FeAlGa (No. 43) by LDA → energy of formation -0.3 eV/atom
GdScO3 (Pnma) by GGA-PBE → energy of formation -3.5 eV/atom
NpNbO4 (No. 15) by r²SCAN → energy of formation -3.3 eV/atom
MgNi2O3(O2) (Cmcm) by r²SCAN+U → energy of formation -1.2 eV/atom
V15Au (No. 47) by r²SCAN → energy of formation 0.0 eV/atom
LaRu2AsSi (I4mm) by r²SCAN → energy of formation -1.0 eV/atom
Y2Mo2O7 (No. 88) by r²SCAN+U → energy of formation -3.0 eV/atom
Mo5Ru3 (No. 123) by MACE-MPA-0 (machine-learned potential) → energy of formation 0.2 eV/atom
ZnAl3AsTe4 (No. 1) by PET-OMAD-S (machine-learned potential) → energy of formation -0.4 eV/atom
α-AgGaO2 (R-3m) by HSE06+D3 → energy of formation -1.3 eV/atom
SrO (No. 221) by r²SCAN → energy of formation -2.6 eV/atom; vs experiment: SrO (Fm-3m): formation enthalpy = -592 kJ/mol (298 K, Kubaschewski thermochemical tables)
Na3Pr2NdSe6 (No. 12) by r²SCAN+rVV10 → energy of formation -2.0 eV/atom
CrFeB (Ima2) by r²SCAN → energy of formation -0.2 eV/atom
Pt8Ag (No. 162) by r²SCAN → energy of formation 0.0 eV/atom
Zr2Ge (I4/mcm) by PET-MAD-S 1.6 (machine-learned potential) → energy of formation -0.8 eV/atom
Cs2TlAgBr6 (No. 225) by revPBE+D3 → energy of formation -1.0 eV/atom
Ag5Si (P-62m) by LDA (remark: doubtful: it includes the strain energy of another functional's geometry) → energy of formation 0.1 eV/atom
Ho(TeO3)Cl (Pnma) by r²SCAN → energy of formation -2.4 eV/atom
OsC3O3Cl2 (C2/m) by r²SCAN+rVV10 → energy of formation -0.9 eV/atom
Cu7Ge (No. 225) by r²SCAN → energy of formation 0.0 eV/atom
CoIn2 (No. 225) by PET-OMat-S (machine-learned potential) → energy of formation 0.1 eV/atom
Tl6PoO12 (R-3) by r²SCAN → energy of formation -0.8 eV/atom
ErCl3 (No. 136) by r²SCAN+rVV10 → energy of formation -2.7 eV/atom; vs experiment: ErCl3 (C2/m): formation enthalpy = -229.1 kcal/mol (298 K)
Y3FeIn5 (No. 189) by SOGGA (remark: not the ground state) → energy of formation -0.4 eV/atom
Y6ZnS4 (No. 63) by r²SCAN → energy of formation -1.8 eV/atom
cubic KAlO2 by r²SCAN → energy of formation -2.7 eV/atom; vs experiment: KAlO2 (Pbca): formation enthalpy = -1141 kJ/mol (298 K)
SnBi2Se2Te2 (No. 44) by GGA-PBEsol → energy of formation -0.2 eV/atom
A15 Cr3Pt by HSE (remark: doubtful: it includes the strain energy of another functional's geometry) → energy of formation 0.9 eV/atom
Hf3Te2Se (No. 155) by LDA → energy of formation -0.9 eV/atom
BaTaNO2 (Imma) by BLYP (remark: doubtful: it includes the strain energy of another functional's geometry) → energy of formation -2.6 eV/atom
CaSn(CO3)2 (P1) by HSE → energy of formation -1.8 eV/atom
Ca2TiO4 (No. 227) by r²SCAN+U → energy of formation -3.3 eV/atom